Calculated properties

hybrid DFT (HSE06) predicts that thiospinel Cr2MgS4 has a computed electronic band gap of 2.40 eV.
DFT (LDA) predicts that HfLu2MgO6 [R-3] has a computed electronic band gap of 4.33 eV.
r²SCAN+U gives Mg30MnO32Y [P4/mmm] a computed electronic band gap of 0.00 eV.
hybrid DFT (HSE06) predicts that Li3N3SrV [R-3] has a computed electronic band gap of 3.47 eV.
HSE06+D3 predicts that Hf2SnS4Se2 [P3m1] (at 1 GPa) has a computed electronic band gap of 1.27 eV.
hybrid DFT (HSE06) predicts that PSSc [Pnma] has a computed electronic band gap of 0.06 eV.
hybrid DFT (HSE06) gives Sr2HgAs2 [Cmc21] a computed electronic band gap of 0.70 eV.
G0W0 from PBE gives Ba2InSe5Y [Cmc21] (after r2SCAN+rVV10 structural relaxation) a computed electronic band gap of 2.25 eV. When Ba2InSe5Y (Cmc21) is measured, the band gap is 2.31 eV (powder, diffuse reflectance).
DFT (r2SCAN) predicts that IK4O6 [R-3c] has a computed electronic band gap of 0.00 eV.
hybrid DFT (HSE06) predicts that K2Zn(SeO4)2·6H2O [P21/c] has a computed electronic band gap of 6.05 eV.
DD-r²SCANH gives Cs4AuCuAs2 [C2/m] (at 4 GPa) a computed electronic band gap of 1.56 eV.
DFT (r2SCAN) gives CoPd3 [Pm-3m] a computed electronic band gap of 0.00 eV.
hybrid DFT (HSE06) predicts that the (100) surface of SiSn [C2] (3.8 Å film, hydrogen-capped) has a computed electronic band gap of 3.86 eV.
hybrid DFT (HSE06) gives AgCuV2 [P4mm] a computed electronic band gap of 0.00 eV.
hybrid DFT (HSE06) predicts that TlNi2S2 [I4/mmm] has a computed electronic band gap of 0.00 eV. Experimentally, TlNi2S2 (I4/mmm) has a band gap of 0 eV (ThCr2Si2-type tetragonal, metallic, no gap).
r²SCAN-L predicts that Ni5Ti [C2/m] has a computed electronic band gap of 0.00 eV.